ordered MgS0.5Se0.5 (P-4m2, tetragonal), (100) in-plane biaxial strain of +1% by r²SCAN -> computed smallest direct gap 3.358 eV
FePdSe4 (P21/c, monoclinic) by r²SCAN -> B_0 106 GPa
Mg4Pt5Ga (P4/mmm, tetragonal) by r²SCAN -> DOS at the Fermi level (SOC included) 0.27 per eV per atom
Ba3HfF10 (Cmcm, orthorhombic) by r²SCAN -> average self-force constant of Ba 108 N/m, average self-force constant of Hf 459 N/m, average self-force constant of F 97 N/m
Cu15Ta3Nb2S20 (P-42m) by r²SCAN -> C11 98.7 GPa, C12 14.7 GPa, C13 14.7 GPa, C33 98.7 GPa, C44 20.2 GPa, C66 20.2 GPa
CaScPt2Ga2 (P-3m1, trigonal) by r²SCAN -> bare Drude plasma energy 5.19 eV, minimum unscreened plasma energy over polarizations 3.85 eV, lowest-energy plasmon 13.19 eV, −ε′/ε″ (633 nm) 0.21, absorptance averaged over the solar spectrum in the opaque limit 41 %, daylight transmission at 10 nm thickness 40 %
Y4ScCu5 (P4/mmm, tetragonal) by PBEsol -> elastic stiffness coefficient c33 128.7 GPa, elastic stiffness coefficient c44 42.01 GPa, VRH Poisson's ratio 0.291, polycrystalline longitudinal sound velocity 4.667 km s⁻¹, aggregate shear-wave velocity V_S 2.536 km s⁻¹, θ_D from elastic constants 313.9 K
CaMg2Bi2 (P-3m1, trigonal), (0001) surface plane, outermost layer a half-occupied layer of Ca, subsurface Bi by r²SCAN+rVV10 -> E_surf 0.80 J/m²
PbSi2CGe2 (P3m1, trigonal) by HSE06 -> min. optical phonon freq. at Γ (imag. as negative) 61.62 cm⁻¹
V4CrSi3 (I4/mcm, tetragonal) by SevenNet-0 (machine-learned potential) -> volume per atom 12.9 Å³ per atom
Bi3SbO7 (C2221) by r²SCAN -> formation enthalpy -1.39 eV per atom
monoclinic NbO(PO4) by r²SCAN -> volume per atom 14.3 Å³ per atom [experimental value: volume 14.10 Å³/atom (diffraction)]
YMgScS4 (Imma), holes by HSE06 + SOC -> highest power factor normalised by the relaxation time at 300 K 11 ×10¹⁰ W/(m K² s), highest power factor normalised by the relaxation time at 600 K 34 ×10¹⁰ W/(m K² s), highest power factor normalised by the relaxation time at 900 K 51 ×10¹⁰ W/(m K² s)
ordered Hf1.5Zr0.5O3 (Cmm2, orthorhombic), (110) surface plane by r²SCAN -> E_surf 1.85 J/m²
LaV4Fe8 (I4/mmm, tetragonal) by r²SCAN + SOC -> m_orb(V) for M ∥ c -0.032 Bohr magnetons, orbital magnetic moment of vanadium with spins along the a axis -0.029 Bohr magnetons
Zr2Ti2CrN5 (R3m, rhombohedral), neutral Zr-on-Cr antisite defect (ZrCr), 40-site supercell, all Δμ = 0 relative to the elemental phases by r²SCAN+rVV10 -> energy of formation -1.95 eV
Ca4LaO(BO3)3 (Cm) by r²SCAN -> volume per atom 12.9 Å³ per atom [experimental value: volume 13.01 Å³/atom (diffraction)]
Ca3ZnO4 (P4/mmm, tetragonal), mobile electrons by r²SCAN + SOC -> S at carrier concentration 1e+18 cm⁻³ and T = 300 K -380 uV/K, S at carrier concentration 1e+19 cm⁻³ and T = 300 K -192 uV/K, S at carrier concentration 1e+20 cm⁻³ and T = 300 K -59 uV/K
MgMoBr6 (R-3, rhombohedral) by PBEsol -> computed band gap 0.00 eV
CuInTiSe3 (Cmcm, orthorhombic) by r²SCAN -> Im ε_inter at ħω = 0.5 eV 16, Im ε_inter at ħω = 0.75 eV 14, Im ε_inter at ħω = 1 eV 14, Im ε_inter at ħω = 1.25 eV 19, Im ε_inter at ħω = 1.5 eV 17, Im ε_inter at ħω = 2 eV 13
TbDyCl3 (C2/m, monoclinic) by r²SCAN+rVV10 shifted to the HSE06 gap (remark: 4f levels left out) -> computed blueshift of the absorption onset from the bandgap 0.13 eV, direct absorption onset at α = 10 μm⁻¹ 1.54 eV, ideal solar cell efficiency for a 0.5 μm thick absorber with direct absorption only 29.4 %
CaWO4 (I41/a, tetragonal), Bi-on-Ca substitution (BiCa), substitution level 1/8 by HSE06 (remark: doubtful: it includes the strain energy of another functional's geometry) -> energy of substitution 7.16 eV
CaY2Ag2O5 (C2/m) by r²SCAN -> calculated density 5.35 g/cm^3, decomposition energy ΔE_d (compound minus competing phases) 9 meV/atom, cohesive energy 5.65 eV per atom
Si83C17 glass (2.324 g/cc) by r²SCAN+rVV10 (remark: a learned potential made the glass) -> E 130 GPa, bond length averaged over all bonds 2.230 Å, formation energy 0.259 eV per atom, hydrostatic stress (compression positive) -3.9 GPa